Formula & Space group & Theory & Estimated E_em (Ce³⁺, 5d→4f) [eV] \\
\hline
Gd₁₀Lu₃Sc₃O₂₄ & No. 2 & an estimate of Ce³⁺'s light (r²SCAN+U ΔSCF and a learned potential's force constants, scaled to measurement) & 2.83 \\